We ran PBE on GaTlCl4 [I41/a] and found that its mean atomic volume is 32 A^3/atom.
Experiment gives Nb2CS2 (P-3m1) a volume of 15.82 Å³/atom (diffraction). When Nb2CS2 [P63/mmc] is calculated with PBE, the mean atomic volume is 18 A^3/atom.
Experimentally, Bi2Se3 (R-3m) has a volume of 28.38 Å³/atom (diffraction). When Bi2Se3 [C2/m] is calculated with r2SCAN+rVV10, the mean atomic volume is 31 A^3/atom.
As measured, VRbCl3 (P63/mmc) has a volume of 25.77 Å³/atom (diffraction). We ran r2SCAN+U+rVV10 on VRbCl3 [P63/mmc] and found that its mean atomic volume is 25 A^3/atom.
We ran r2SCAN+rVV10 on Cu7Cs3Se6 [Cm] (treated as non-magnetic) and found that its mean atomic volume is 23 A^3/atom.
When BeCa2Li2O4 [C2/m] is calculated with r2SCAN, the mean atomic volume is 11 A^3/atom.
When Lu2Cu2In [P4/mbm] is calculated with r2SCAN, the mean atomic volume is 20 A^3/atom.
Experiment gives PbS (Fm-3m) a volume of 25.86 Å³/atom (120 K, diffraction). We ran r2SCAN+rVV10 on PbS [Pnma] and found that its mean atomic volume is 26 A^3/atom.
We ran r2SCAN+rVV10 on Ga2Si3O7 [Cmc21] and found that its mean atomic volume is 14 A^3/atom.
When Zr2IBrCl2 [P-1] is calculated with r2SCAN+rVV10, the mean atomic volume is 26 A^3/atom.
When Li3SbTe4 [Pm-3m] is calculated with PBEsol, the mean atomic volume is 25 A^3/atom.
We ran r2SCAN+rVV10 on SrSnGeSe3S [Cc] and found that its mean atomic volume is 27 A^3/atom.
When RbY2CuS4 [Cmcm] is calculated with r2SCAN+rVV10, the mean atomic volume is 23 A^3/atom.
When Ba2AgPF2 [P63/mmc] is calculated with BEEF-vdW, the mean atomic volume is 24 A^3/atom.
When TaMo [P4/nmm] is calculated with r2SCAN, the mean atomic volume is 17 A^3/atom.
When zincblende SiGe [F-43m] (at 1 GPa) is calculated with LDA, the mean atomic volume is 20 A^3/atom.